DFT results

r2SCAN+rVV10 predicts that monoclinic Cu2RuTe3 (Cm) has a net spin moment of 0.0 μ_B/atom.
mBEEF gives SnMoS4 (I41md) (remark: doubtful: it includes the strain energy of another functional's geometry) a ΔHf of -0.3 eV atom⁻¹.
r2SCAN+rVV10 gives AgAl3As2Te2 (P-4m2) an ab-plane hole mass of 0.48 mₑ.
r2SCAN with spin–orbit coupling predicts that CrFe2Pt (I-4m2) has a Cr orbital moment for magnetization along the c axis of -0.007 μB, a Pt orbital moment for magnetization along the c axis of 0.058 μB and a m_orb(Cr) for M ∥ a of 0.007 μB.
r2SCAN gives Ca2In2O5 (Pnma) a K0 of 109 GPa.
r2SCAN predicts that trigonal potassium hexafluoroplatinate(IV) (P-3m1) (at T = 300 K) has a κ_lat of 0.94 W/m·K, an isotopically pure lattice thermal conductivity of 0.94 W/m·K, a lattice thermal conductivity at a crystallite size of 100 nm of 0.86 W/m·K, a lattice contribution to the thermal diffusivity of 0.39 mm²/s, an isochoric heat capacity Cv of 2.42 MJ/(m³ K) and a heat-capacity-weighted relative anharmonic linewidth (% of phonon frequency) of 7.9.
r2SCAN gives orthorhombic BaIn2Ga4 (Immm) a K0 of 48 GPa.
r2SCAN+rVV10 with HSE06 band edges predicts that cubic HfN(100) on a trigonal HfSe2(0001) substrate (remark: this method failed a lab check: a barrier's change between two metals on one substrate) has an n-type Schottky barrier of 0.145 eV and a p-type Schottky barrier of 0.854 eV.
r2SCAN+rVV10 gives monoclinic OsICl6 (C2/m) a Weiss temperature θW of -59 K.
r2SCAN predicts that monoclinic LaAu11Sn (C2/m) has a La 5d orbital occupancy per atom of 2.0, a centroid of the occupied La 5d PDOS (EF = 0) of -3.47 eV, a La 4f orbital occupancy per atom of 0.2, a centroid of the occupied La 4f PDOS (EF = 0) of -2.45 eV, an Au 5d orbital occupancy per atom of 9.7 and a centroid of the occupied Au 5d PDOS (EF = 0) of -4.57 eV.
HSE06 gives orthorhombic MgSb2S4 (Pnma) a computed smallest direct gap of 1.93 eV.
r2SCAN gives monoclinic Hf3Cu2Al4 (C2/m) a maximum ρλ over the transport axes of 23.7 ×10⁻¹⁶ Ω m².
r2SCAN+rVV10 predicts that NaY2US6 (R3) has a ΔE_hull of 64 meV per atom, an energy of cohesion of 5.39 eV atom⁻¹, a calculated density of 4.17 g/cm³ and a DFT+SOC formation energy of -1.969 eV atom⁻¹.
PBEsol predicts that orthorhombic Hg4SSe2Te (Amm2) has a frequency of the lowest Γ-point optical mode (negative values denote imaginary frequencies) of 11.95 1/cm.
HSE06 gives trigonal Al2V4O9 (P321) a computed energy gap of 1.6 eV.
r2SCAN predicts that monoclinic FeAs4 (C2/c) has a ΔE_hull of 17 meV per atom, an energy of cohesion of 3.29 eV atom⁻¹ and a calculated density of 6.53 g/cm³.
r2SCAN predicts that tetragonal La2Pt3AgSi4 (P-4m2) has a computed energy gap of 0.0 eV.
r2SCAN predicts that cubic Zr7Te (Fm-3m) has an imaginary part of the interband dielectric function at 3 eV of 18 and an imaginary part of the interband dielectric function at 5 eV of 8.1.
PBEsol predicts that Pd substituting for Cu (next to 3 Ag and 9 Cu) in CoAg2Cu (P3m1) (11.1% Pd) has a density of states N(E) averaged over approximately EF ± 0.4 eV of 0.603 states/eV per atom, a spin polarization near the Fermi level of -49.18 %, a total magnetic moment per cell of 15.03 μB and a largest local magnetic moment (spin contribution) of 1.766 μB.
PBEsol+DMFT at 300 K with a fixed double counting gives orthorhombic LiMnC (Pbcm) (double counting: fixed, bands: pbesol, kelvin: 300) a DMFT magnetic-ion character of the band-edge states (lesser of the two edge values, 0 if there is no gap or a broad band defines it) of 0.00 %.
r2SCAN predicts that monoclinic Ba6AuIn2N (P2_1/c) has an absolute value of eQV_zz/h at the nitrogen nucleus of 0.206 MHz and a highest ν_NQR(N) of 0.166 MHz.
HSE06 with spin–orbit coupling gives hexagonal Ba2Ag2AsP (P-6m2) a Seebeck coefficient at zero doping and T = 600 K of 259 μV/K and a Seebeck coefficient at zero doping and T = 900 K of 174 μV/K.
r2SCAN with spin–orbit coupling predicts that holes in the valence band of tetragonal HoAgTe2 (P-42_1m) (remark: The undoped crystal's own electrons and holes change the coefficient by 10 μV/K or more up to 10¹⁸ per cm³ at 900 K, and the second set's often at heavier doping and lower temperature too. Those values hang on the gap, and on giving electrons and holes the same relaxation time. r2SCAN usually makes a gap too narrow. In the DFT code and without spin-orbit coupling, HSE06 gives these bands a gap of 1.42 eV) has a (PF/τ)_max (300 K, abs(S) ≥ 100 μV/K) of 5.7 ×10¹⁰ W/(m K² s) and a (PF/τ)_max (600 K, abs(S) ≥ 100 μV/K) of 21 ×10¹⁰ W/(m K² s).
r2SCAN predicts that tetragonal MgIr2Ga (P4/mmm) has a single-crystal elastic constant C11 of 360 GPa, a single-crystal elastic constant C12 of 119 GPa, a single-crystal elastic constant C13 of 144 GPa, a single-crystal elastic constant C33 of 334 GPa, a single-crystal elastic constant C44 of 120 GPa and a single-crystal elastic constant C66 of 96.4 GPa.
r2SCAN with HSE06 band edges gives Ni on Ta's site in KNaSmTaO5 (P4/nmm) (in the growth that favours it most) (remark: further charges may be stable) a formation energy with the Fermi level at midgap of 0.83 eV.
r2SCAN+rVV10 gives triclinic C3H7O2N (P-1) a shortest H–N distance of 1.01 angstrom, a shortest C–H distance of 1.09 angstrom and a shortest C–O distance of 1.24 angstrom.
r2SCAN+rVV10 predicts that monoclinic La6PSe2S3 (C2/m) has an unscreened free-electron (Drude) plasma energy of 4.05 eV, an unscreened plasma energy (minimum over polarisation directions) of 3.71 eV, a lowest plasmon excitation energy of 2.01 eV, an above-plasmon transparency window width of 0.00 eV, a −Re(ε)/Im(ε) at a wavelength of 633 nm of 0.31 and a total solar absorptance of an opaque surface of 46 %.
r2SCAN gives tetragonal ordered Mg0.2Zn0.8Pt (P4/mmm) a DOS at the Fermi level of 0.20 per eV per atom.
Measurements on CaSiO3 (P-1) find a volume of 12.18 Å³/atom (diffraction). r2SCAN predicts that cubic calcium metasilicate perovskite has a volume per atom of 9 Å^3/atom.
r2SCAN+U+rVV10 gives Rb2AgVBr6 (C2/m) a splitting between the top valence band and the next same-spin band of 0.00 eV.
r2SCAN+rVV10 gives orthorhombic ordered BaTe0.8Se0.2 (Immm) a shortest Ba–Se distance of 3.35 angstrom and a shortest Ba–Te distance of 3.46 angstrom.
r2SCAN predicts that monoclinic BaCa2F6 (C2/m) has an rms atomic displacement of barium per Cartesian direction at 0 K of 0.042 angstrom, an rms atomic displacement of calcium per Cartesian direction at 0 K of 0.049 angstrom and an rms atomic displacement of fluorine per Cartesian direction at 0 K of 0.073 angstrom.